zinc blende AlP; MS2; isotropic shear modulus 52.7 GPa; isotropic Young's modulus 133 GPa; effective isotropic Poisson ratio 0.260; C11 140 GPa; C12 68.2 GPa; C13 68.2 GPa
alpha-Fe; revPBE+D3; isotropic shear modulus 101 GPa; isotropic Young's modulus 262 GPa; effective isotropic Poisson ratio 0.294; C11 310 GPa; C12 163 GPa; C13 163 GPa [expt.: shear modulus = 80.26 GPa (298 K), Young's modulus = 200 GPa (bcc, 298 K), Poisson's ratio = 0.28 (welded), C11 = 233 GPa (single crystal, 293 K), C12 = 141 GPa (α, bcc, single crystal, 298 K)]
monoclinic Ca4GdO(BO3)3 (Cm, #8); PBE+D3; isotropic shear modulus 41.8 GPa; isotropic Young's modulus 110 GPa; effective isotropic Poisson ratio 0.321; C11 166 GPa; C12 66.1 GPa; C13 80.9 GPa
fluorite-type AuIn2; r2SCANh; isotropic shear modulus 22.2 GPa; isotropic Young's modulus 60.3 GPa; effective isotropic Poisson ratio 0.356; C11 94.4 GPa; C12 57.4 GPa; C13 57.4 GPa
infinite-layer LaNiO2; vdW-DF-cx; isotropic shear modulus 73.4 GPa; isotropic Young's modulus 192 GPa; effective isotropic Poisson ratio 0.305; C11 321 GPa; C12 131 GPa; C13 83.7 GPa
fcc Pb; RPBE; isotropic shear modulus 10.3 GPa; isotropic Young's modulus 28.0 GPa; effective isotropic Poisson ratio 0.366; C11 42.4 GPa; C12 31.0 GPa; C13 31.0 GPa [expt.: shear modulus = 5.5 GPa (fcc), Young's modulus = 16 GPa (thin rod), Poisson's ratio = 0.43 (isotropic), C11 = 49.5 GPa (single crystal, 298 K, adiabatic), C12 = 39 GPa (single crystal, 300 K)]
hexagonal Be (P6_3/mmc, #194); DFT-r2SCAN; isotropic shear modulus 168 GPa; isotropic Young's modulus 348 GPa; effective isotropic Poisson ratio 0.0370; C11 330 GPa; C12 27.5 GPa; C13 2.9 GPa [expt.: shear modulus = 140 GPa (polycrystal, extruded structural-grade beryllium), Young's modulus = 310 GPa (hcp), Poisson's ratio = 0.05 (isotropic), C11 = 292.3 GPa (hcp, single crystal, 298 K), C12 = 27.4 GPa (hexagonal, single crystal, 225 K), C13 = 14 GPa (single crystal, 298 K, adiabatic)]
trigonal LiNbO3; DFT-PBEsol; isotropic shear modulus 65.1 GPa; isotropic Young's modulus 164 GPa; effective isotropic Poisson ratio 0.259; C11 198 GPa; C12 60.3 GPa; C13 68.9 GPa [expt.: shear modulus = 68 GPa, Young's modulus = 170 GPa, Poisson's ratio = 0.25, C11 = 203 GPa (single crystal, constant field), C12 = 54 GPa (single crystal, constant electric field), C13 = 75 GPa (single crystal)]
L10 TiAl; MS2; isotropic shear modulus 77.4 GPa; isotropic Young's modulus 189 GPa; effective isotropic Poisson ratio 0.224; C11 214 GPa; C12 59.4 GPa; C13 78.8 GPa [expt.: TiAl (γ, P4/mmm): shear modulus = 70.1 GPa, Young's modulus = 185 GPa (298 K), Poisson's ratio = 0.238]
omega-WB2; DFT-PBEsol; isotropic shear modulus 235 GPa; isotropic Young's modulus 573 GPa; effective isotropic Poisson ratio 0.218; C11 616 GPa; C12 156 GPa; C13 199 GPa
filled skutterudite CeRu4Sb12; BLYP; isotropic shear modulus 48.5 GPa; isotropic Young's modulus 120 GPa; effective isotropic Poisson ratio 0.238; C11 161 GPa; C12 34.2 GPa; C13 34.2 GPa [expt.: C11 = 155 GPa (filled skutterudite, single crystal, 4.2 K, ultrasonic phase comparison)]